Compound & Symmetry & Case & Functional & Remark & ε(0) & experiment \\
\hline
wakefieldite-(Nd) (NdVO$_{4}$) & - & - & r²SCAN & - & 10.6 & static permittivity 12 (polycrystal, 96% dense, microwave dielectric measurement) \\
NiTa$_{2}$F$_{12}$ & P$\bar{1}$ & - & r2SCAN+U+rVV10 and HSE06 & - & 5.3 & - \\
ordered CsRbAuAs$_{0.5}$P$_{0.5}$ & Pm & - & r²SCAN & doubtful & 12.9 & - \\
LuHfTaO$_{6}$ & P4$_{2}$nm & - & r2SCAN+D3(BJ)-ATM & - & 27.4 & - \\
LiLuC$_{2}$O$_{6}$ & R$\bar{3}$ & +2.4% uniaxial strain along [0001] & r²SCAN & - & 11.4 & - \\
YAgSe$_{2}$ & C2/m & +1% biaxial strain in the (010) plane, other dimensions held & r²SCAN & - & 13.8 & - \\
LaSnF$_{7}$ & P2$_{1}$/c & - & r²SCAN & - & 6.7 & - \\
YSc3(BO3)4 & R32 & - & r²SCAN & - & 12.4 & - \\